DFT results

crystal  space group  case  expt.  functional  remark  atomic volume [Å^3/atom]
MgKSbBr6  #149  -  -  r2SCAN meta-GGA  -  35
GdScO2  R-3m  -  -  MACE-MPA-0 (machine-learned potential)  -  18
BaMoWO6  P312  -  -  r2SCAN meta-GGA  -  15
Ho(OH)2Cl  P21/m  -  volume 11.86 Å³/atom (140 K, diffraction)  r2SCAN+rVV10  -  11
Sc2CuGa2  P4/mbm  -  -  DFT (PBEsol)  -  17
MgV2O6·2H2O  #12  -  -  r2SCAN+rVV10  -  10
Ca2SrTe3  #71  -  -  vdW-DF3-opt2  -  33
SnCaRb2O4  #10  -  -  mBEEF  -  16
InGeSe3  #148  -  -  r2SCAN meta-GGA  -  27
MnMgTeO6  #149  at 6 GPa  -  r2SCAN meta-GGA  not the ground state  10
SnBa  #221  -  SnBa (Cmcm): volume 38.53 Å³/atom (diffraction)  r2SCAN meta-GGA  -  38
Pt3NiLa2Si4  #115  -  -  r2SCAN meta-GGA  -  18
CdGaPS  R3m  -  -  r2SCAN+rVV10  -  22
Sn8CoLa4  #25  -  -  r2SCAN meta-GGA  -  28
Na2C4H  #47  no spin  -  r2SCAN+rVV10  -  16
Ti3C2  R-3m  at 5 GPa  -  r2SCAN meta-GGA  -  12